First-principles data

FrZnVP6O18 [P1] by r2SCAN+U → electron band mass 25.00 m0
Rb2Li2HfTe4 [#21] by r2SCAN+rVV10 → cell volume per atom 35 Å^3/atom
La12W4O25Cl10 [#1] by HSE06 → theoretical band-gap energy 3.8 eV
Cs2RbInP2 [#72], C_P center by r2SCAN+rVV10 with HSE06 band edges → unpaired-spin count for q = +1 2, unpaired-spin count for q = 0 1
MnSiB [#107] by HSE06 with spin-orbit coupling where it matters, over all directions → electron band mass 0.65 m0
alpha-ZnP2O6 [C2/c], Zn vacancy, in the growth that favours it most by r2SCAN with HSE06 band edges → formation energy (E_F = E_g/2) 0.65 eV
LaCoPdSb2 [P4/nmm], (110) surface, 9.0 Å film by r²SCAN → D(E) averaged from about 0.2 eV below to about 0.2 eV above E_F 0.631 states/eV per atom
DyBCO (Ba2DyCu3O7) [#47] by r²SCAN → elastic shear modulus 66.1 GPa, modulus of elasticity 169 GPa, Poisson's coefficient ν 0.28, density 7.16 g cm⁻³, K 121 GPa, universal anisotropy 0.49
C3H5NSe2 [P-1] by HSE06+BSE → E_b^exc of the direct-exciton ground state 1.611 eV, E_X (lowest bright state) 2.702 eV
BaPdGa [#187] by WC (remark: without LO-TO splitting) → highest Γ-point phonon frequency 186 cm⁻¹
CaY2O4 [#227] by a hybrid's calculation of manganese's light (HSE06 ΔSCF on r2SCAN+U's structure, scaled to measurement) → E_em(Mn²⁺) 2.54 eV
NiAg2Mn2O6 [#146], pressurized to 4 GPa by HSE06 → magnetization M 0.2 Bohr magnetons per atom
VWRh2 [#123] by r²SCAN → ρ × λ (worst axis) 6.58 ×10⁻¹⁶ Ω m²
Au6Zn8Sn [#148] by r²SCAN → elastic shear modulus 23.8 GPa, modulus of elasticity 66.5 GPa, Poisson's coefficient ν 0.39, density 11.3 g cm⁻³, K 104 GPa, universal anisotropy 0.48
HfCu2Ga3 [#65] by r²SCAN → cell volume per atom 15 Å^3/atom
Ga(NO2)(NO3)4 [#82] by HSE06 → theoretical direct band gap 3.85 eV